crystal & space group & case & experimental value & theory & electronic heat capacity coefficient γ [mJ/(mol K²)] \\
\hline
Ni7 Pd1 Se8 & P-3m1 & - & - & PBEsol+DMFT & 33.22 \\
(101) Al4 Mo2 Sc1 surface & I4/mmm & 4.1 Å film & - & PBEsol+DMFT & 13.055 \\
Cr3Si-type Mo3Sn & - & - & - & PBEsol+DMFT & 6.428 \\
Al1 Rh1 W2 & I4/mmm & - & - & PBEsol+DMFT & 6.616 \\
S2 V3 & I4/mmm & at 6 GPa & - & PBEsol+DMFT & 9.310 \\
Cr1 Ir3 Ni3 V1 & P-6m2 & - & - & PBEsol+DMFT & 37.056 \\
In1 Ni3 Sc4 & R-3m & on the lattice of Sc4Pd3In & - & PBEsol+DMFT & 14.128 \\
rutile RuO2 & - & -2.25% biaxial strain in the (001) plane & RuO2 (P42/mnm): Sommerfeld coefficient = 5.13 mJ/(mol K²) (from 1.1 to 10 K, from the heat capacity, on a single crystal) & PBEsol+DMFT & 10.983 \\
Fe5 Nb4 Sc1 & P4/mmm & - & - & PBEsol+DMFT & 65.04 \\
Mo1 S2 Se2 V1 & P3m1 & at 3 GPa & - & PBEsol+DMFT & 13.152 \\
O1 Ti6 & P-31c & +2% biaxial strain in the (0001) plane & - & PBEsol+DMFT & 13.153 \\
(110) Fe1 Mn1 Ti2 surface & P4/mmm & 4.1 Å film & - & PBEsol+DMFT & 50.36 \\
Ga2 Rh2 Y1 & Fmmm & - & - & PBEsol+DMFT & 5.785 \\
Ba1 F1 Ni1 P1 & P4/nmm & - & - & PBEsol+DMFT & 3.496 \\
As1 La1 Rh1 & I4_1md & -1.5% biaxial strain in the (001) plane & - & PBEsol+DMFT & 4.176 \\
RhFe3 & Pmmn & - & - & PBEsol+DMFT & 27.204 \\
Cu1 O3 Sr2 & Immm & +2% biaxial strain in the (010) plane, other dimensions held & - & PBEsol+DMFT & 2.922 \\
Co1 Hf1 Sc1 Zn1 & P4mm & - & - & PBEsol+DMFT & 10.576 \\
O1 Ti3 & R-3c & - & - & PBEsol+DMFT & 5.496 \\
Co6 Pd1 Pt5 & Immm & - & - & PBEsol+DMFT & 241.7 \\
(001) Ca4 Rh2 Zn3 surface & C2/m & 13.1 Å film & - & PBEsol+DMFT & 10.629 \\
Ba1 Ca1 Nb1 O6 Ta1 & F-43m & +1% uniaxial strain along [001] & - & PBEsol+DMFT & 8.79 \\
Co2 Y3 & P-3m1 & - & - & PBEsol+DMFT & 8.725 \\
Al6 Co1 Sr1 & P4/mmm & - & - & PBEsol+DMFT & 9.320 \\
Mo1 Zn2 & Cmcm & - & - & PBEsol+DMFT & 3.495 \\
IrCoCuAl & - & (110) film, about 8 Å thick, with Ga for the outermost Al & - & PBEsol+DMFT & 18.752 \\
Co2 In1 Zr1 & Fm-3m & - & - & PBEsol+DMFT & 30.008 \\
Co7 Mo6 & R-3m & +0.8% uniaxial strain along [0001] & - & PBEsol+DMFT & 66.44 \\
RuBi2 & Pnnm & - & - & PBEsol+DMFT & 2.001 \\
As1 Rh1 V1 & Pnma & - & - & PBEsol+DMFT & 19.083 \\
(100) C1 Hf1 Ti2 surface & Cmmm & 6.9 Å film & - & PBEsol+DMFT & 12.468 \\
Cu3Au-type Ni3In & - & - & Ni3In (P63/mmc): Sommerfeld coefficient = 51.6 mJ/(mol K²) (with the phonons' share taken from Ni₃Sn, at a low temperature, from the heat capacity, on a sintered polycrystal) & PBEsol+DMFT & 26.892 \\